{"formula": "reidite (ZrSiO4)", "sg": "I41/a", "case": "at 600 K", "xc": "r2SCAN", "median free path (heat carriers) [nm]": 21, "median speed (heat carriers) [km/s]": 4.3, "median lifetime (heat carriers) [ps]": 4.0}
{"formula": "orthorhombic Ni3P (trinickel phosphide)", "sg": "#63", "xc": "r2SCAN", "shear modulus [GPa]": 76.8, "Young's modulus [GPa]": 206, "Poisson ratio": 0.34, "density [g/cm³]": 8.01, "hydrostatic bulk modulus [GPa]": 219, "universal anisotropy index": 0.27, "experimental value": "Ni3P (Fe3P type, I-4): density = 7.7 g/cm³ (298 K); Ni3P (schreibersite, I-4): bulk modulus = 195 GPa (298 K, isothermal, 3rd-order Birch-Murnaghan fit, powder and single-crystal data combined, synchrotron XRD compression)"}
{"formula": "AgCd2GaS4", "sg": "Pmn21", "case": "Eu on Cd's site", "xc": "r2SCAN with HSE06 band edges", "transition level above valence band (+1/0) [eV]": 0.86, "transition level below conduction band (+1/0) [eV]": 1.36}
{"formula": "hexagonal InAlSe3", "sg": "#169", "xc": "r2SCAN+rVV10", "bulk over shear modulus": 1.84, "longitudinal sound speed [km/s]": 3.47, "transverse sound speed [km/s]": 1.95, "mean sound speed [km/s]": 2.17, "Debye temperature [K]": 217, "minimum lattice thermal conductivity [W/(m K)]": 0.46}
{"formula": "Mg2Al4Si5O18", "sg": "Cccm", "case": "Al on Si's site, site 4a at 0 0 0.25, in the growth that favours it most", "xc": "r2SCAN with HSE06 band edges", "remark": "further charges may be stable", "formation energy with Fermi level at valence band top (charge 0) [eV]": 1.71, "formation energy with Fermi level at valence band top (charge -1) [eV]": 3.98}
{"formula": "wurtzite silicon carbide", "case": "sheared by +2.4% between the [11-20] and [1-100] axes", "xc": "GFN1-xTB (tight binding)", "remark": "without LO-TO splitting", "highest zone-center phonon [cm⁻¹]": 713, "experimental value": "unstrained SiC (3-layer polytype, F-43m): highest zone-centre phonon = 795 cm⁻¹ (Raman)"}
{"formula": "cubic Y4Rh7P6", "sg": "#229", "xc": "r2SCAN", "permittivity at 633 nm (ε1)": 8.7, "permittivity at 633 nm (ε2)": 18}
{"formula": "monoclinic Pd8SnSi2", "sg": "#12", "xc": "r2SCAN", "unscreened plasma energy of free electrons [eV]": 5.16, "least unscreened plasma energy over polarisations [eV]": 4.08, "plasmonic quality −ε1/ε2 at 633 nm": 0.21, "sunlight absorbed by an opaque piece [%]": 38, "daylight through a 10 nm film [%]": 27, "width of hyperbolic range [eV]": 0.00}
{"formula": "rock-salt YSe", "sg": "Fm-3m", "xc": "r2SCAN", "resistivity at 300 K of a square wire 8 nm wide in r2SCAN, with any correction for spin-orbit coupling [μΩ cm]": 46.0, "Drude lifetime of the electrons at 300 K in r2SCAN, with any correction for spin-orbit coupling [fs]": 3.2, "phonon-limited resistivity at 77 K by Ziman's formula in r2SCAN, with any correction for spin-orbit coupling [μΩ cm]": 7.88, "plasma energy in r2SCAN, with any correction for spin-orbit coupling [eV]": 6.47, "rise of the phonon-limited resistivity with temperature at 300 K in r2SCAN, with any correction for spin-orbit coupling [% per K]": 0.343, "ratio of the highest to the lowest resistivity by direction in r2SCAN, with any correction for spin-orbit coupling": 1.00}
{"formula": "orthorhombic RuAsP", "sg": "#31", "case": "Ge on the P site (GeP), under the most favorable growth conditions for the defect", "xc": "r2SCAN with HSE06 band edges", "formation energy with Fermi level at valence band top (charge 0) [eV]": 1.18, "formation energy with Fermi level at valence band top (charge -1) [eV]": 1.19}
{"formula": "orthorhombic Si2(CN2)N2", "sg": "#41", "case": "Cu on the C site (CuC)", "xc": "HSE06", "zero phonon line (electron capture at charge 0) [eV]": 3.51, "mean phonon energy (electron capture at charge 0) [meV]": 68, "emission width at 300 K (electron capture at charge 0) [eV]": 0.68}
{"formula": "bilayer Mo6AgTe6", "xc": "r2SCAN+rVV10", "remark": "this method failed a lab check: work of separation", "work of separation [J/m²]": 0.344}